Computed values

DFT (r2SCAN) run on tetragonal KSr3Ti2Ta2O12 (P-4m2) finished: shear modulus μ = 115 GPa, Young's modulus of elasticity = 287 GPa
DFT (r2SCAN) run on Pr2GeO4(CN2) (P-1) finished: Ge-site V_zz = -7.86 ×10²¹ V/m², asymmetry parameter η of the Ge EFG tensor = 0.49, Ge quadrupolar coupling constant C_Q (absolute value) = 37.3 MHz, Ge NQR frequency ν_NQR (highest line) = 6.09 MHz, C-site V_zz = -4.16 ×10²¹ V/m², asymmetry parameter η of the C EFG tensor = 0.09
DFT (r2SCAN) run on tetragonal TaNb14Al (P4/mmm) finished: K_0 = 172 GPa
DFT (r2SCAN) run on Ca2IrCu3Ga4 (P-4m2) finished: atomic volume = 17.4 Å^3/atom
r²SCAN+SOC run on ZrSnS3 (Pnma) (remark: The undoped crystal's own electrons and holes change the coefficient by 10 μV/K or more up to 10¹⁸ per cm³ at 900 K, and the second set's often at heavier doping and lower temperature too. Those values hang on the gap, and on giving electrons and holes the same relaxation time. r2SCAN usually makes a gap too narrow. HSE06 gives these bands a gap of 1.52 eV) finished: undoped electrical conductivity over relaxation time at 600 K = 0.00016 ×10¹⁸ per Ω m s, undoped electrical conductivity over relaxation time at 900 K = 0.010 ×10¹⁸ per Ω m s
r²SCAN+rVV10 run on trigonal ordered Rb0.5K2.5As (P3m1) finished: energy above hull (E_hull) = 2 meV per atom, atomisation energy per atom = 1.91 eV atom⁻¹, crystal density = 2.40 g cm⁻³
DFT (r2SCAN) run on orthorhombic LaCuZnAl2 (Imm2) finished: lightness in the CIE L*a*b* color space = 79, CIELAB a* (+ red, − green) = 1, color parameter b* = 1, chroma (C*_ab) = 1
r²SCAN+rVV10 run on triclinic C24H36CoN2O8 (P1) finished: minimum hydrogen–oxygen bond distance d_min = 0.97 Å, minimum hydrogen–carbon bond distance d_min = 1.08 Å, minimum carbon–oxygen bond distance d_min = 1.25 Å, smallest carbon–carbon separation d_min = 1.39 Å, minimum nitrogen–carbon bond distance d_min = 1.47 Å, minimum cobalt–oxygen bond distance d_min = 2.01 Å
DFT (r2SCAN) run on Ba4Ir6O19 (I23), neutral O vacancy, site 2a at 0 0 0, O-rich finished: formation enthalpy = 1.07 eV
DFT (r2SCAN) run on Lu2InBiO6 (R3) finished: electron band mass = 0.89 mₑ
DFT (r2SCAN) run on hexagonal Y4In5 (P63/mcm) finished: spectral width of the hyperbolic regime = 0.00 eV, avg. Im ε_inter for λ from 800 to 2500 nm = 47
r²SCAN+rVV10 run on PtO2 (010) covered by MnAs (10-10) (remark: this method failed a lab check: work of separation) finished: work of separation W_sep = 2.80 J/m^2
r²SCAN+rVV10 with HSE06 band edges run on Ag (111) deposited on HfO2 (001) (baddeleyite type) finished: electron injection barrier = 1.62 eV
PBE0 run on monoclinic CaMg5Se6 (C2/m) finished: computed band gap E_g = 3.73 eV
r²SCAN+SOC run on tetragonal CuAuAl2Te4 (I-4), holes finished: absolute Seebeck coefficient S(T = 900 K) at doping level N = 1e+18 cm⁻³ = 642 uV/K, absolute Seebeck coefficient S(T = 900 K) at doping level N = 1e+19 cm⁻³ = 447 uV/K, absolute Seebeck coefficient S(T = 900 K) at doping level N = 1e+20 cm⁻³ = 259 uV/K, absolute Seebeck coefficient S(T = 900 K) at doping level N = 1e+21 cm⁻³ = 117 uV/K
r²SCAN+rVV10 run on ZnBeTe2 (Pmn21), at 300 K finished: frequency at which the normalised accumulated lattice thermal conductivity reaches 50% = 40 cm-1, frequency at which the normalised accumulated lattice thermal conductivity reaches 90% = 100 cm-1
PET-OMat-S (machine-learned potential) run on trigonal CdHgSSe (P3m1) (remark: without LO-TO splitting) finished: top zone-centre optical mode = 241 cm-1
r²SCAN+rVV10 shifted to the HSE06 gap run on ErI2Br (C2/m) (remark: 4f levels left out) finished: photon energy at which the direct absorption coefficient reaches 1 μm⁻¹ = 4.18 eV, computed absorption onset energy minus bandgap = 0.44 eV, photon energy at which the direct absorption coefficient reaches 10 μm⁻¹ = 4.41 eV, 589 nm absorption coefficient due to k-conserving transitions = 0.00 per μm, η_max of an ideal 0.5 μm thick solar cell (direct transitions only) = 0.0 %
r²SCAN+rVV10 run on monoclinic La6SiAs2Te3 (C2/m) finished: elastic tensor component C46 = -9.9 GPa
DFT (r2SCAN) run on Mn3PtSb2 (P-4m2) finished: K_0 = 82 GPa
r²SCAN+U run on monoclinic Cs3Mn2O4 (P21/c) finished: atomic volume = 21.6 Å^3/atom; vs observed: volume = 21.61 Å³/atom (298 K, diffraction)
DFT (r2SCAN) run on hexagonal PrCo(CN)6 (P63/mmc) finished: energy offset between the first and second valence bands = 0.00 eV
DFT (r2SCAN) run on rhombohedral Li2BaAl2Ge2 (R-3m) finished: spectral width of the hyperbolic regime = 0.00 eV, avg. Im ε_inter for λ from 800 to 2500 nm = 9.2
DFT (r2SCAN) run on monoclinic PdPt2Sn4 (C2/m) finished: lightness in the CIE L*a*b* color space = 82, CIELAB a* (+ red, − green) = -2, color parameter b* = 5, chroma (C*_ab) = 6
DD-RSH-CAM run on tetragonal ordered Sn0.5Ge0.5O2 (I41md), H_i finished: ε(+1/0) − E_v = 4.35 eV, E_c − ε(+1/0) = 0.01 eV
DFT (r2SCAN) run on Ca3AgIn3 (C2/m) finished: average Ca Bader charge = 1.36 e, average Ag Bader charge = -1.02 e, average In Bader charge = -1.02 e
r²SCAN+U+rVV10 run on monoclinic CoBrF (C2/m) finished: total magnetic moment per atom = 0.00 Bohr magnetons per atom
DFT (r2SCAN) run on tetragonal Nb5Si3 (I4/mcm) finished: room-temperature resistivity = 25.0 uOhm cm; vs observed: resistivity = 40 μΩ cm
hybrid DFT (HSE06) run on monoclinic ZrO2 (P21/c), (Hf_Zr–Sc_Zr) defect complex finished: binding energy of the complex (positive if bound) for Fermi level in the middle of the gap = 0.01 eV, binding energy of the complex (positive if bound) for Fermi level at the conduction band minimum = 0.01 eV, binding energy of the complex (positive if bound) for neutral pair from neutral constituents = 0.00 eV
DFT (r2SCAN) run on cubic VMnRuAl (F-43m) finished: imaginary dielectric function ε_2 (interband only) at 3 eV = 29, imaginary dielectric function ε_2 (interband only) at 5 eV = 8.1
revTPSS run on CaRu2BGe2 (P4/mmm) finished: electronic density of states near the Fermi level (within about 0.4 eV) = 0.364 states/eV per atom
r²SCAN+rVV10 run on tetragonal HfZn2Ga (P4/mmm), (1 1 1) slab finished: surface energy = 2.04 J/m^2